DFT results

According to r2SCAN+U, Sn2MnBa3O9 (P-3m1) (calculated at 600 K) has a phonon thermal conductivity (κph) of 3.5 W m⁻¹ K⁻¹, a kL (no isotope scattering) of 3.5 W m⁻¹ K⁻¹, a κL at 100 nm grain size of 2.7 W m⁻¹ K⁻¹, a lattice thermal diffusivity of 1.2 mm²/s, a constant-volume heat capacity of 2.94 MJ/(m³ K) and a heat-capacity-weighted relative anharmonic linewidth (% of phonon frequency) of 5.1.

According to r2SCAN+rVV10, Zn3MgTe4(102) surface (I-42m) (top layer Zn3MgTe4, then Zn3MgTe4, from the bulk band edges) has a surface IP of 5.57 eV.

Experimentally, Ho (P63/mmc) has a shear modulus of 26.7 GPa (low reliability), a Young's modulus of 64.8 GPa (CRC handbook value), a Poisson's ratio of 0.255 (hcp), a C11 of 76.5 GPa (single crystal), a C12 of 25.6 GPa (hexagonal, single crystal, 298 K) and a C13 of 20.72 GPa (α, hcp, single crystal, 300 K, adiabatic). According to rVV10, hcp holmium has a shear modulus (isotropic average) of 27.6 GPa, an isotropic Young's modulus of 68.8 GPa, a Poisson's ratio of a randomly oriented polycrystal of 0.244, an elastic stiffness c11 of 79.2 GPa, an elastic stiffness c12 of 24.4 GPa and an elastic stiffness c13 of 26.6 GPa.

At the r2SCAN level, Ir3Ge (I4/mcm) shows an E_form of -0.10 eV/atom.